DFT results

r2SCAN meta-GGA predicts that the H_i-Vac_As associate in cubic BAs (remark: v_As–H_i(0) can rearrange into a lower defect; v_As–H_i(-1) can rearrange into a lower defect; v_As–H_i can rearrange into a lower defect) has a transition level above valence band (0/-1) of 0.62 eV.

GGA-PBEsol predicts that CoNi4Cu3 (space group Cmmm) has a net moment of 0.5 μB per atom.

r2SCAN meta-GGA gives NaGd2Se3 (space group C2/m) a density of 6.31 g/cm³, an energy above competing phases of 7 meV/atom, a cohesive energy of 4.76 eV/atom and a states at Fermi level of 0.32 per eV per atom.

r2SCAN+rVV10 predicts that RbCeTe4 (space group P4/nbm) has a band centre from the valence band top (filled shells, Te 5s) of -11.06 eV, an electrons per atom (filled shells, Te 5p) of 4.4 and a band centre from the valence band top (filled shells, Te 5p) of -2.59 eV.

GGA-PBEsol gives Cu2CrGeSe4 (space group No. 31) an energy of formation of -0.2 eV per atom.

r2SCAN meta-GGA predicts that Ca5Mg2Al (space group No. 55) has a nearest neighbours (Ca–Al) of 3.17 Å and a nearest neighbours (Ca–Mg) of 3.42 Å.

r2SCAN+DMFT at 600 K with a fixed double counting gives Fe14CoSi (space group Cmmm) a magnetic ions' share of the states at the poorer edge of the gap by DMFT, taken as 0 if there is no gap or a wide band sets it of 0.00 % and a mean lasting moment of the Fe atoms by DMFT of 1.65 μB.

r2SCAN+U predicts that Li4LaCu3F12 (space group No. 204) has an electrons per atom (filled shells, F 2p) of 5.7 and a band centre from the Fermi level (filled shells, F 2p) of -5.77 eV.

r2SCAN meta-GGA predicts that Y3Mg2Ir3Zn (space group Amm2) has a plasma frequency of 3.28 eV, a rms Fermi velocity of 4.32 ×10⁵ m/s, a resistivity times mean free path of 21.7 ×10⁻¹⁶ Ω m², a lowest plasma frequency of 3.12 eV, a highest plasma frequency of 3.37 eV and a resistivity times mean free path along best axis of 20.2 ×10⁻¹⁶ Ω m².

r2SCAN+rVV10 predicts that RaCaAs2 (space group No. 187) has an absorption of a small sphere in water (400 to 700 nm) of 4.5 μm²/μm³ and an absorption of a small sphere in water (700 to 1350 nm) of 0.78 μm²/μm³.

r2SCAN meta-GGA predicts that Ba2ZrTiO6 (space group No. 225) (under uniaxial strain of +1.5% in the [111] direction, other dimensions fixed) (remark: without LO-TO splitting) has a top optical phonon of 762 cm⁻¹.

r2SCAN meta-GGA gives PdCu2Zn (space group P4/mmm) a nearest neighbours (Cu–Cu) of 2.59 Å and a nearest neighbours (Pd–Zn) of 2.59 Å.

HSE06 + spin-orbit coupling gives YSb3S6 (space group No. 11) a undoped conductivity over relaxation time (best conducting, 900 K) of 0.0012 ×10¹⁸ per Ω m s, a undoped conductivity over relaxation time (second, 900 K) of 0.00062 ×10¹⁸ per Ω m s and a undoped conductivity over relaxation time (third, 900 K) of 0.00025 ×10¹⁸ per Ω m s.

r2SCAN meta-GGA predicts that MnFeZn4 (space group P4/mmm) has a net moment of 1.1 μB per atom.

When C4HN5 (P21/c) is measured, the volume is 12.52 Å³/atom (110 K, diffraction). PET-MAD-S 1.6+D3(BJ) (machine-learned potential) predicts that C4HN5 (space group P21/c) has a volume of 13 Å³ per atom.

r2SCAN meta-GGA gives MgAg4Al2 (space group No. 139) an energy of formation of 0.0 eV per atom.

r2SCAN+rVV10 with HSE06 band edges predicts that interstitial Se in Sc2TeSe2 (space group Immm) (remark: further charges may be stable) has an emission width at 300 K (hole capture at charge -1) of 0.41 eV.

r2SCAN meta-GGA gives CaSbO2I (space group No. 63) a volume of 21 Å³ per atom.

OFR2 predicts that MgTaPt2 (space group No. 123) has a density of states within about 0.2 eV of the Fermi level of 0.358 states/eV per atom and a mean Fermi velocity of 6.727 10⁵ m/s.

As measured, C11H7N (P21) has a volume of 10.20 Å³/atom (100 K, diffraction). rVV10 gives C11H7N (space group No. 4) a volume of 10 Å³ per atom.

r2SCAN meta-GGA predicts that EuNi2As2 (space group No. 139) has a states at the Fermi level of 0.59 per eV per atom.

r2SCAN meta-GGA gives Fe4Ni3Si (space group No. 71) a shear modulus of 69.9 GPa, a Young's modulus of 186 GPa, a Poisson ratio of 0.33, a density of 7.82 g/cm³, a hydrostatic bulk modulus of 186 GPa and a universal anisotropy index of 1.4.

HSE06 hybrid DFT predicts that CrAlP (space group No. 107) has a calculated least direct gap of 0.99 eV and a calculated band gap with spin-orbit coupling of 0.57 eV.

HSE06+BSE predicts that RaAs2O6 (space group P-31m) has a binding energy of the lowest direct exciton of 0.820 eV and a refractive index at 589 nm with excitons of 1.874.